Simulation summary

crystal  space group  case  method  result  experiment
ZnCdTe₂  #160  temperature: 300  Boltzmann equation in r2SCAN  isotropic average of the lattice thermal conductivity tensor at 300 K (Boltzmann transport, r2SCAN meta-GGA) 5.25 W m⁻¹ K⁻¹; lowest principal lattice thermal conductivity at 300 K from the phonon Boltzmann equation with r2SCAN force constants 5.05 W m⁻¹ K⁻¹; ratio of largest to smallest principal lattice thermal conductivity at 300 K from the phonon Boltzmann equation at the r²SCAN level 1.06; average frequency-normalised phonon linewidth at 300 K (Boltzmann transport, r2SCAN) 1.60 %; relative coherence contribution to the lattice thermal conductivity at 300 K (BTE, r2SCAN) 1.08 %  Cd0.5Zn0.5Te (alloy, F-43m): thermal conductivity = 2.473 W/(m K) (295 K, photopyroelectric diffusivity and effusivity)
AlGa₂N₃  #36  temperature: 300  Boltzmann equation in r2SCAN  isotropic average of the lattice thermal conductivity tensor at 300 K (Boltzmann transport, r2SCAN meta-GGA) 119.50 W m⁻¹ K⁻¹; lowest principal lattice thermal conductivity at 300 K from the phonon Boltzmann equation with r2SCAN force constants 112.61 W m⁻¹ K⁻¹; ratio of largest to smallest principal lattice thermal conductivity at 300 K from the phonon Boltzmann equation at the r²SCAN level 1.13; average frequency-normalised phonon linewidth at 300 K (Boltzmann transport, r2SCAN) 0.32 %; relative coherence contribution to the lattice thermal conductivity at 300 K (BTE, r2SCAN) 0.10 %  -
1T-SnSe₂  #164  temperature: 300  Boltzmann equation in r2SCAN+rVV10  isotropic average of the lattice thermal conductivity tensor at 300 K (Boltzmann transport, r2SCAN meta-GGA) 6.99 W m⁻¹ K⁻¹; lowest principal lattice thermal conductivity at 300 K from the phonon Boltzmann equation with r2SCAN force constants 1.53 W m⁻¹ K⁻¹; lattice thermal conductivity anisotropy κ_max/κ_min at 300 K (dispersion-corrected r2SCAN) 6.3; mean phonon Γ/ω (r2SCAN+vdW, 300 K) 1.5 %; relative coherence contribution to the lattice thermal conductivity at 300 K (BTE, r2SCAN) 1.07 %  thermal conductivity = 0.9 W/(m K) (single crystal, along c, 300 K, laser flash)
Zn₂HgSe₃  #44  temperature: 300  Boltzmann equation in r2SCAN+rVV10  isotropic average of the lattice thermal conductivity tensor at 300 K (Boltzmann transport, r2SCAN meta-GGA) 2.14 W m⁻¹ K⁻¹; ratio of largest to smallest principal lattice thermal conductivity at 300 K from the phonon Boltzmann equation at the r²SCAN level 1.62; average frequency-normalised phonon linewidth at 300 K (Boltzmann transport, r2SCAN) 3.51 %; relative coherence contribution to the lattice thermal conductivity at 300 K (BTE, r2SCAN) 4.97 %  -